Computed values

corundum-type Cr2O3; GGA-PBE; isotropic shear modulus 99.6 GPa; isotropic modulus of elasticity E 257 GPa; isotropic Poisson ratio ν 0.293; elastic tensor component C11 308 GPa; elastic tensor component C12 129 GPa; elastic tensor component C13 169 GPa; vs measured: shear modulus 123.2 GPa (eskolaite, single crystal, 298 K, isotropic average), Young's modulus 276 GPa (possibly elevated), Poisson's ratio 0.276 (α-Al2O3 type (trigonal), single crystal, 293 K, Hill average, ultrasonic pulse), C11 374 GPa (single crystal), C12 148 GPa (eskolaite, 298 K), C13 175 GPa (single crystal)
B1 YSb; r2SCAN+rVV10; isotropic shear modulus 41.3 GPa; isotropic modulus of elasticity E 102 GPa; isotropic Poisson ratio ν 0.241; elastic tensor component C11 160 GPa; elastic tensor component C12 18.7 GPa; elastic tensor component C13 18.7 GPa
sinoite (Si2ON2); vdW-DF3-opt2; isotropic shear modulus 92.3 GPa; isotropic modulus of elasticity E 218 GPa; isotropic Poisson ratio ν 0.182; elastic tensor component C11 278 GPa; elastic tensor component C12 59.2 GPa; elastic tensor component C13 40.2 GPa; vs measured: shear modulus 90.6 GPa (polycrystal, 100% dense, ultrasonic pulse-echo overlap and resonance), Young's modulus 220 GPa (ceramic, hot-pressed), Poisson's ratio 0.2 (ceramic, extrapolated to zero porosity, MgO additive, ultrasonic phase comparison)
Ni3P in I-4; r2SCAN meta-GGA; isotropic shear modulus 63.1 GPa; isotropic modulus of elasticity E 173 GPa; isotropic Poisson ratio ν 0.370; elastic tensor component C11 285 GPa; elastic tensor component C12 194 GPa; elastic tensor component C13 184 GPa